Calculated properties

We ran HSE06 hybrid DFT on monoclinic Cu3(TeO3)2I2 [#12] and found that its computed minimum direct band gap is 2.72 eV and its computed electronic band gap E_g with SOC included is 2.52 eV.
We ran HSE06 hybrid DFT on tetragonal BaCN2 and found that its computed minimum direct band gap is 4.03 eV.
When orthorhombic Rb2TlHgCl5 [#63] is calculated with r2SCAN+rVV10, the computed minimum direct band gap is 2.34 eV and the computed electronic band gap E_g with SOC included is 1.99 eV.
When orthorhombic SiP [Cmc21] (on the r2SCAN+rVV10 structure) is calculated with B3LYP (remark: it relaxed far from the starting structure), the computed minimum direct band gap is 2.56 eV. When it is measured, the band gap is 1.71 eV.
We ran HSE06 hybrid DFT on triclinic CsMn(CO3)2 [#2] and found that its computed minimum direct band gap is 3.03 eV.
When Ca4Ti3O10 [I4/mmm] is calculated with HSE06 hybrid DFT, the computed minimum direct band gap is 3.87 eV and the computed electronic band gap E_g with SOC included is 3.39 eV.
We ran r2SCAN+U on KMn3FeO8 [Cm] and found that its computed minimum direct band gap is 1.69 eV.
We ran HSE06 hybrid DFT on rhombohedral Ag8SF6 [#148] and found that its computed minimum direct band gap is 1.28 eV and its computed electronic band gap E_g with SOC included is 1.08 eV.
We ran r2SCAN+U on monoclinic Sr2CoMoO6 [#12] and found that its computed minimum direct band gap is 1.95 eV.
When orthorhombic C4H7NO5 [#19] is calculated with HSE06 hybrid DFT, the computed minimum direct band gap is 6.20 eV and the computed electronic band gap E_g with SOC included is 6.20 eV.
When monoclinic Ca2TiSn2O8 [#12] is calculated with HSE06 hybrid DFT, the computed minimum direct band gap is 4.43 eV, the computed electronic band gap E_g with SOC included is 4.19 eV and the computed lowest direct bandgap including spin-orbit interaction is 4.43 eV.
When monoclinic K2MnP2S6 [#14] is calculated with HSE06 hybrid DFT, the computed minimum direct band gap is 3.52 eV.